Computed values

At the r²SCAN+rVV10 level, BaAuI6 (space group P-1, triclinic) shows a ρλ figure of merit along the worst transport axis of 476 ×10⁻¹⁶ Ω m².
At the r²SCAN level, MgCu3Zn3 (space group P6_3/m, hexagonal) shows a cell volume per atom of 13.3 Å3/atom.
At the BEEF-vdW level, α-yttrium trialuminide shows a ΔE_f of -0.44 eV atom⁻¹. In the lab, it shows a formation enthalpy of -186 kJ/mol (at 298 K, by high-temperature Calvet calorimetry).
At the r²SCAN+U+rVV10 level, titanium oxybromide (space group Pmmn, orthorhombic) (T = 600 K) shows an ω at 50% κ_ph accumulation of 92 cm-1 and an ω at 90% κ_ph accumulation of 499 cm-1.
At the r²SCAN+rVV10 level, La6Bi2AsTe3 (space group C2/m, monoclinic) shows a plasma energy of 2.80 eV, a Fermi velocity v_F (rms) of 4.78 ×10⁵ m/s, a product of resistivity and mean free path of 31.5 ×10⁻¹⁶ Ω m², a minimum plasma frequency of 2.46 eV, a largest intraband plasma frequency of 3.04 eV and a figure of merit ρλ along the optimal transport axis of 27.1 ×10⁻¹⁶ Ω m².
At the r²SCAN level, AgZn2F5 (space group Cmcm) shows a vibrational free energy at 50 K of 41 meV per atom, a vibrational free energy at 100 K of 38 meV per atom, a vibrational free energy at 200 K of 22 meV per atom, a vibrational free energy at 298 K of -4 meV per atom, a vibrational free energy at 600 K of -124 meV per atom and a vibrational free energy at 1000 K of -341 meV per atom.
At the r²SCAN+rVV10 with HSE06 band edges level, a H vacancy defect (Vac_{H}) in C6H4Ag2N8 (space group Pna2_1, orthorhombic) (4a site at (0.15, 0.78, 0.26)) shows an E_ZPL (electron capture, initial charge 0) of 1.43 eV, an E_rel (e⁻ capture at q = 0) of 0.92 eV, an average phonon energy ⟨ħω⟩ for electron trapping at a defect of charge 0 of 37 meV and a classical barrier for nonradiative electron capture in the 0 charge state of 0.07 eV.
At the r²SCAN+U level, ZnInMoO4 (space group Imma, orthorhombic) (T = 600 K) shows a lattice thermal conductivity of 9.7 W/(m·K), an isotopically pure κ_ph of 9.8 W/(m·K), a polycrystalline lattice thermal conductivity (100 nm grain size) of 5.3 W/(m·K), a lattice component of thermal diffusivity of 3.1 mm²/s, a ρc_v of 3.14 MJ/(m³ K) and a mode-heat-capacity-weighted average anharmonic linewidth as a percentage of frequency of 2.3.
According to r²SCAN, YFeC2 (space group Cc, monoclinic) has a ΔE_f of -0.29 eV atom⁻¹.
According to r²SCAN, ScPdAgIn (space group F-43m, cubic) has a real part of the dielectric function at 633 nm of -4.7 and a dielectric loss factor ε″ at 633 nm wavelength of 7.8.
At the r²SCAN level, RuS3O9 (space group Cc) shows an energy above the convex hull of 45 meV per atom, a cohesive energy per atom of 4.22 eV atom⁻¹ and a mass per unit volume of 3.20 g cm⁻³.
According to r²SCAN, barium orthotellurate (space group R-3, rhombohedral) (remark: without LO-TO splitting) has a highest phonon wavenumber at q = 0 (without LO–TO splitting) of 664 cm-1.
According to r²SCAN, Y2PtSi3 (space group Imm2, orthorhombic) has an avg. Im ε_inter for λ from 800 to 2500 nm of 28.
According to r²SCAN, Y2SiO4(CO3) (space group P-1, triclinic) has an Y 4d orbital occupancy per atom of 1.1, an occupied Y 4d band center relative to the valence band maximum of -3.35 eV, a Si 3p orbital occupancy per atom of 0.9, an occupied Si 3p band center relative to the valence band maximum of -4.10 eV, a C 2p orbital occupancy per atom of 1.4 and an occupied C 2p band center relative to the valence band maximum of -6.11 eV.
According to rVV10, C4H3Cl2NS (space group P2_1/c, monoclinic) (external pressure of 6 GPa) has a frequency of the lowest Γ-point optical mode (negative values denote imaginary frequencies) of 29.02 cm-1.
At the r²SCAN+U level, CrVMoO7 (space group P-1, triclinic) shows a ratio of bulk modulus to shear modulus of 2.85, a longitudinal wave velocity of 5.86 km/s, a shear wave velocity of 2.87 km/s, an average sound velocity of 3.22 km/s, a Debye temperature θ_D of 398 K and a κ_ph,min of 1.1 W/(m·K).